Computed values

YbCuW2O8 in P2/c, (011) surface, ending in half a plane of O over CuO | DFT-r2SCAN | work function: 6.7 eV
trigonal In<sub>4</sub>Bi in P-3m1 | OFR2 | volume: 27 Å³/atom
rhombohedral potassium bismuth sulfide in R-3m, point defect V<sub>Bi</sub> | DFT-HSE06 (remark: further charges may be stable) | transition level below conduction band (+3/+1): 1.22 eV | transition level above valence band (+1/-3): 1.19 eV | transition level below conduction band (+1/-3): 0.95 eV
a-Al<sub>0.67</sub>La<sub>0.33</sub>O<sub>1.5</sub> | r2SCAN+rVV10 (remark: a learned potential made the glass) | density: 4.43 g/cm³
orthorhombic ZrAgInGa in Pmmm | DFT-r2SCAN | plasma frequency: 4.77 eV | rms Fermi velocity: 7.25 ×10⁵ m/s | resistivity times mean free path: 16.8 ×10⁻¹⁶ Ω m² | lowest plasma frequency: 3.91 eV | highest plasma frequency: 5.34 eV | resistivity times mean free path along best axis: 13.0 ×10⁻¹⁶ Ω m²
hexagonal molybdenum mononitride in P6<sub>3</sub>/mmc, -0.5% axial strain in the [0001] direction | DFT-HSE06 | volume: 10 Å³/atom [experimental value: unstrained MoN (P63mc): volume = 10.01 Å³/atom (diffraction)]
monoclinic InCrCl<sub>6</sub> in C2 | r2SCAN+U+rVV10 | largest spin moment within a sphere: 2.74 μB
shortite Na<sub>2</sub>Ca<sub>2</sub>(CO<sub>3</sub>)<sub>3</sub>, conduction-band electrons | HSE06+SOC | Seebeck coefficient at 600 K (doping 1e+18 per cm³): -543 μV/K | Seebeck coefficient at 600 K (doping 1e+19 per cm³): -346 μV/K | Seebeck coefficient at 600 K (doping 1e+20 per cm³): -162 μV/K | Seebeck coefficient at 600 K (doping 1e+21 per cm³): -42 μV/K
Nb2Ir2InBi in I-42d | DFT-r2SCAN | nearest neighbours (Nb–Ir): 2.67 Å | nearest neighbours (Ir–In): 2.71 Å | nearest neighbours (Ir–Bi): 2.72 Å
tetragonal K<sub>2</sub>CoNpO<sub>6</sub> in I4/mmm | r2SCAN+U | mean Bader basin volume (K): 18.1 Å³ | mean Bader basin volume (Co): 9.2 Å³ | mean Bader basin volume (Np): 13.9 Å³ | mean Bader basin volume (O): 14.5 Å³
monoclinic Ba<sub>3</sub>H<sub>2</sub>As<sub>4</sub>O<sub>14</sub> in C2/c | DFT-r2SCAN | volume: 15 Å³/atom
AlInB4 in Pmmm, 1 + 1 superlattice | DFT-HSE06 | density of states within about 0.4 eV of the Fermi level: 0.138 states/eV per atom
interface between vanadium(110) and Al-terminated titanium aluminum carbide 312 (0001) | r2SCAN+rVV10 | work of separation: 3.95 J/m² | work of adhesion (at most twice the metal's surface energy): 3.95 J/m² | contact angle: 69.4 degrees | spacing: 2.12 Å
Mn2NiPt9 in P-3m1, +2.4% biaxial strain in the (0001) plane, other dimensions held | DFT-r2SCAN | lowest optical phonon at the zone centre (negative if imaginary): -41.26 cm⁻¹
ZnGa2O4 in I41/amd | mTASK | theoretical widest gap near the Fermi level: 4.276 eV | theoretical gap between filled and empty levels: 4.276 eV
rhombohedral boron subphosphide in R-3m | DFT-r2SCAN | Frohlich mass (hole): 0.63 m_e | Frohlich mass (electron): 0.42 m_e
tetragonal Mg<sub>3</sub>Ir<sub>5</sub>Si<sub>2</sub> in P4/mbm, (110) surface | DFT-r2SCAN | adsorption energy of CO by r2SCAN: -2.158 eV
triclinic C8H7CoNO5 in P-1, no. 2 | r2SCAN+rVV10 | shear modulus: 14.5 GPa | Young's modulus: 37.8 GPa | Poisson ratio: 0.30 | density: 2.11 g/cm³ | hydrostatic bulk modulus: 23.2 GPa | universal anisotropy index: 7.0
Mg2CdSeS2 in Cmc21 | r2SCAN+rVV10 | electron mass (along c): 0.25 m_e | electron mass (along a): 0.25 m_e | electron mass (along b): 0.26 m_e
tetragonal BaMgAsF in P4/nmm | DFT-r2SCAN | lowest optical phonon at the zone centre (negative if imaginary): 65.68 cm⁻¹ | mean electronic relative permittivity: 5.483 | long-wavelength refractive index (mean over directions): 2.342
MgTe3O8 in C2/c | DFT-r2SCAN | energy above hull: 50 meV/atom | cohesive energy: 3.97 eV/atom | density: 5.96 g/cm³ | formation energy with spin-orbit coupling: -1.349 eV/atom
tetragonal TaNb<sub>2</sub>C<sub>3</sub> in P4/nmm | PET-OMat-S (machine-learned potential) | formation energy: -0.6 eV/atom
monoclinic Sr<sub>2</sub>AgIn<sub>2</sub> in C2/m | DFT-r2SCAN | resistivity times mean free path along worst axis: 52.1 ×10⁻¹⁶ Ω m²
orthorhombic Co<sub>8</sub>Ge<sub>2</sub>B<sub>3</sub> in Pmmn | DFT-r2SCAN | electrons per atom (filled shells, B 2p): 2.7 | band centre from the Fermi level (filled shells, B 2p): -5.46 eV